Computed values

formula & space group & case & functional & remark & result & experiment \\
\hline
cesium hexafluoroaurate & R$\bar{3}$m, no. 166 & (11$\bar{2}$0) slab, 12.1 Å thick film & r2SCAN+rVV10 & - & E$_{surf}$ 0.2 J/m^2 & - \\
CeHO & R$\bar{3}$m, no. 166 & - & DFT (r2SCAN) & - & Ce–O nearest-neighbor distance 2.37 Å; Ce–H nearest-neighbor distance 2.50 Å & - \\
B2 ScRh & Pm-3m & - & MGGAC & - & reflectance at 589 nm 54.54 %; optical constant n at 589 nm 1.661; k at 589 nm 2.745; optical constant n at 193 nm 1.146; k at 193 nm 2.799 & - \\
sillenite Bi$_{12}$TiO$_{20}$ & - & - & optB88-vdW & - & atomic volume 16 Å^3/atom & volume = 16.09 Å³/atom (293 K, diffraction) \\
Rb$_{3}$UNp$_{2}$S$_{6}$ & C2/m, no. 12 & - & hybrid DFT (HSE06) & - & computed smallest direct band-gap energy E$_{g}$,dir 0.78 eV & - \\
SnGe$_{4}$C & P3m1, no. 156 & - & PET-OMAD-S (machine-learned potential) & - & heat of formation 0.5 eV/atom & - \\
AlVO3 & R3c & - & hybrid DFT (HSE06) & - & computed smallest direct band-gap energy E$_{g}$,dir 2.95 eV; density ρ 4.51 g/cm^3; energy above the convex hull of competing phases 40 meV atom⁻¹ & - \\
Cu$_{2}$CrS$_{4}$ & I$\bar{4}$2m, no. 121 & mobile electrons & r2SCAN + SOC & The undoped crystal's own electrons and holes change the coefficient by 10 μV/K or more up to 10²⁰ per cm³ at 600 K and up to 10²⁰ at 900 K, and the second set's often at heavier doping and lower temperature too. Those values, of which some even have their sign reversed, hang on the gap, and on giving electrons and holes the same relaxation time. r2SCAN usually makes a gap too narrow. HSE06 gives these bands a gap of 1.15 eV & Seebeck coefficient S at T = 900 K and doping concentration 1e+18 cm⁻³ 186 uV/K; Seebeck coefficient S at T = 900 K and doping concentration 1e+19 cm⁻³ 167 uV/K; Seebeck coefficient S at T = 900 K and doping concentration 1e+20 cm⁻³ -70 uV/K; Seebeck coefficient S at T = 900 K and doping concentration 1e+21 cm⁻³ -225 uV/K & - \\
MgPtZn$_{3}$ & Cmcm, no. 63 & - & DFT (r2SCAN) & - & NN Zn–Zn separation 2.42 Å; Pt–Zn nearest-neighbor distance 2.52 Å; Mg–Pt nearest-neighbor distance 2.78 Å & - \\
C$_{16}$H$_{14}$ & C2/c, no. 15 & - & r2SCAN+rVV10 shifted to the HSE06 gap & - & refractive index along the b axis at 589 nm 1.74; index of refraction at 589 nm for light polarized 37° from the c-axis 1.74; refractive index at 589 nm in a direction 27° from the a axis 1.76 & - \\
Ta$_{5}$Al & C2/m, no. 12 & pressurized to 3 GPa & hybrid DFT (HSE06) & - & atomic volume 18 Å^3/atom & - \\
Zn$_{3}$WN$_{4}$ & I$\bar{4}$2m, no. 121 & hole transport & HSE06 + SOC & - & Seebeck coefficient S at T = 900 K and doping concentration 1e+18 cm⁻³ 811 uV/K; Seebeck coefficient S at T = 900 K and doping concentration 1e+19 cm⁻³ 612 uV/K; Seebeck coefficient S at T = 900 K and doping concentration 1e+20 cm⁻³ 414 uV/K; Seebeck coefficient S at T = 900 K and doping concentration 1e+21 cm⁻³ 221 uV/K & - \\